According to rev-vdW-DF2, Y₄Bi₂Se₉ (space group P1̄) has a cell volume per atom of 28.6 Å³/atom.
When ZrSe3 (P21/m) is measured, the volume is 23.74 Å³/atom (diffraction). According to r2SCAN+rVV10, zirconium triselenide (ZrSe₃) (space group P2₁/m) has a cell volume per atom of 24.1 Å³/atom.
According to r2SCAN, Ba5Pd3 (space group C2/m) has a cell volume per atom of 36.8 Å³/atom.
According to r2SCAN, Hf₂Nb₄C₃S₃ (space group C2/c) has a cell volume per atom of 14.2 Å³/atom.
According to r2SCAN, InBPSb (space group R3m) has a cell volume per atom of 21.9 Å³/atom.
According to r2SCAN, La₈NiIr₃Au₄ (space group R3̄m) has a cell volume per atom of 27.8 Å³/atom.
According to PBEsol, Ti₂Rh (space group I4/mmm) (-1.2% biaxial strain in the (001) plane) has a cell volume per atom of 14.7 Å³/atom.
At the r2SCAN+rVV10 level, K₄U₃Se₉ (space group P321) shows a cell volume per atom of 31.7 Å³/atom.